DFT results

DFT-r2SCAN gives tau-boride Ti2Co21B6 a V/N of 9.8 Å³ per atom. DFT-r2SCAN gives Ni6ZnAl5 (Cmmm) an EFG Vzz (Zn) of 0.05 ×10²¹ V/m², a Zn quadrupolar asymmetry parameter ηQ of 0.64, a magnitude of the Zn quadrupole coupling constant of 0.150 MHz and a highest pure quadrupole resonance frequency of zinc of 0.042 MHz. DFT-PBEsol predicts that Ni2PtAl5 (Imm2) has an E_f of -0.50 eV/atom. DFT-r2SCAN gives CsRb2MnH6 (Fm-3m) a volume magnetization μ0M of 0.13 T. DFT-r2SCAN gives Sc2Ni3Pt3 (Pmmm) a C11 of 283 GPa, a C12 of 147 GPa, a C13 of 140 GPa, a C22 of 285 GPa, a C23 of 134 GPa and a C33 of 269 GPa. r²SCAN+rVV10 predicts that AuIrF6 (P-1) has a theoretical Eg (direct) of 0.46 eV. DFT-r2SCAN predicts that LiInP2O7 (P21) has a C11 of 115 GPa, a C12 of 39.6 GPa, a C13 of 46.8 GPa, a C22 of 112 GPa, a C23 of 50.2 GPa and a C33 of 116 GPa. rVV10 predicts that monoclinic Cu6Sn5 has a V/N of 18.9 Å³ per atom. Experimentally, it has a volume of 17.78 Å³/atom (diffraction). DFT-r2SCAN gives TiRh2Au (P4/mmm) a ħω_p of 4.07 eV, a vF,rms of 3.83 ×10⁵ m/s, a λ × ρ0 of 12.6 ×10⁻¹⁶ Ω m², an ωp,min of 3.68 eV, a Drude plasma energy (maximum over directions) of 4.26 eV and a ρ0λ along the best axis of 11.3 ×10⁻¹⁶ Ω m². DFT-r2SCAN gives Tm2Pt (Pnma) a mean Tm Bader volume of 17.4 Å³ and a mean Pt Bader volume of 35.9 Å³. PET-MAD-S 1.6 (machine-learned potential) gives Al3BAs4 (Cm) a bulk modulus B0 of 79 GPa. DFT-HSE06 gives the Li_Cu defect in ZrCuSi (Pnma) (1 of 8 replaced) an average DOS within approximately ±0.4 eV of the Fermi level of 0.333 states/eV per atom. DFT-r2SCAN gives V2CrCo (P4/mmm) a mean V Bader volume of 10.5 Å³, a mean Cr Bader volume of 13.1 Å³ and a mean Co Bader volume of 14.4 Å³. r²SCAN+rVV10 predicts that hexagonal Sr3GaN3(0001) covered by tetragonal TaO2(100) (remark: this method failed a lab check: work of separation) has a work of interfacial separation of 1.70 J m-2. DFT-r2SCAN gives VNi5Zn2 (I4/mmm) (remark: metallic, and in good metals electrons carry most of the heat) a Pugh's ratio B/G of 2.12, a longitudinal sound velocity vL of 6.06 km/s, a shear sound velocity of 3.26 km/s, a Debye velocity of 3.64 km/s, a Debye temperature θD of 484 K and a minimal lattice thermal conductivity (k_min) of 1.4 W/mK. r²SCAN+DMFT at 600 K gives Na2Ti4O9 (C2/m) a magnetic-ion contribution to the states at the poorer edge of the DMFT gap (0 if there is no gap or a wide band sets it) of 0.00 %. DFT-r2SCAN gives chalcopyrite BeGeAs2 an rms displacement of Be along one axis at 0 K of 6.7 pm, an rms displacement of Be along one axis at 300 K of 9.2 pm, an rms displacement of Ge along one axis at 0 K of 3.9 pm, an rms displacement of Ge along one axis at 300 K of 7.8 pm, an rms displacement of As along one axis at 0 K of 3.9 pm and an rms displacement of As along one axis at 300 K of 7.7 pm. DFT-r2SCAN gives BaThWN4 (P21/m) a theoretical minimum vertical band gap in the presence of SOC of 2.71 eV. HSE06+SOC predicts that Ba2BiInSe5 (Cmc21) has an intrinsic a-axis conductivity per unit relaxation time (σa/τ) at T = 900 K of 0.00063 ×10¹⁸ per Ω m s, a conductivity-to-relaxation-time ratio (undoped, b direction, 900 K) of 4.4e-05 ×10¹⁸ per Ω m s and a relaxation-time-normalized electrical conductivity of the undoped crystal parallel to the c axis at 900 K of 0.00022 ×10¹⁸ per Ω m s. DFT-r2SCAN predicts that cubic KTaO3 ((110) in-plane biaxial strain of +1%) has an energy relative to the unstrained structure of 3.055 meV per atom and a mean biaxial stress (tension positive) of 4.070 GPa. DFT (LDA) predicts that Sb2Al3P5 (I-4m2) (under an applied pressure of 3 GPa) has an average DOS within approximately ±0.2 eV of the Fermi level of 0.149 states/eV per atom. DFT-r2SCAN predicts that SrAu2Si (Cmcm) has a C11 of 109 GPa, a C12 of 64.2 GPa, a C13 of 56.6 GPa, a C22 of 81.9 GPa, a C23 of 25.6 GPa and a C33 of 177 GPa. DFT-HSE06 gives CuSn2Sb3 (Cc) a theoretical energy gap of 0.00 eV. r²SCAN with HSE06 band edges predicts that the N_O defect in Th2O(PO4)2 (Cmce) (Wyckoff position 16g (0.17, 0.18, 0.42)) has a full width at half maximum of the emission band at 300 K for electron capture at charge 0 of 0.79 eV.